Simulation summary

- TiGeRuO6 (space group Cmm2): r²SCAN volume per atom 10.1 Å³ per atom
- B5N3Sb2 (space group Imm2): LDA volume per atom 10.4 Å³ per atom
- La2WO6 (space group Pbca): r²SCAN+rVV10 volume per atom 13.8 Å³ per atom [lab value: La2WO6 (Pmn21): volume 15.04 Å³/atom (298 K, diffraction)]
- α-Fe2SiO4: r²SCAN volume per atom 10.8 Å³ per atom [lab value: volume 11.01 Å³/atom (diffraction)]
- KMn2FeO6 (space group C2/m): r²SCAN+U volume per atom 14.0 Å³ per atom
- alpha-PbO2-type TiO2: vdW-DF-C09 volume per atom 10.2 Å³ per atom [lab value: TiO2 (P42/mnm): volume 10.41 Å³/atom (diffraction)]
- Ba4GeTeIBr (space group P2/m): vdW-DF2 volume per atom 45.7 Å³ per atom
- PbCl4 (space group C2/c): r²SCAN+rVV10 volume per atom 29.5 Å³ per atom [lab value: volume 30.40 Å³/atom (150 K, diffraction)]
- Lu7Y8MnO16(O2)8 (space group P1): r²SCAN volume per atom 12.4 Å³ per atom
- MnFe2Rh3 (space group P-3m1): r²SCAN volume per atom 13.7 Å³ per atom
- C2H8ClNOGe (space group P-1): rVV10 volume per atom 10.9 Å³ per atom
- ThAg2P2 (space group P-3m1): r²SCAN volume per atom 21.1 Å³ per atom
- RbMg2TlBi2 (space group P4mm): r²SCAN+rVV10 volume per atom 33.2 Å³ per atom
- Ta4Rh (space group I4/m): BEEF-vdW volume per atom 17.4 Å³ per atom
- alpha-AlH3: rev-vdW-DF2 volume per atom 8.4 Å³ per atom [lab value: AlH3 (Pnnm): volume 9.52 Å³/atom (293 K, diffraction)]
- Hf2ZrNi4Si4 (space group Immm), under uniaxial strain of +1% in the [001] direction: GGA-PBEsol volume per atom 13.8 Å³ per atom
- Zr3NiCu2Al3 (space group P-62m): rMS-RPBEl volume per atom 16.4 Å³ per atom
- ScRe5 (space group C2/m): HISS volume per atom 15.0 Å³ per atom
- Heusler Co2MnGa (space group Fm-3m): N12 volume per atom 11.2 Å³ per atom
- LiPbMnCl6 (space group P-31c): r²SCAN+U volume per atom 24.3 Å³ per atom
- Fe4Rh2Ir3 (space group C2/m): r²SCAN volume per atom 13.3 Å³ per atom
- AsSeF (space group P21/m): rVV10 volume per atom 21.4 Å³ per atom
- zinc-blende HgSe, -1% biaxial strain parallel to (110): BEEF-vdW volume per atom 31.6 Å³ per atom [lab value: unstrained HgSe (F-43m): volume 28.15 Å³/atom (diffraction)]
- In3Zn2Sn (space group P4/mmm): SOGGA volume per atom 21.6 Å³ per atom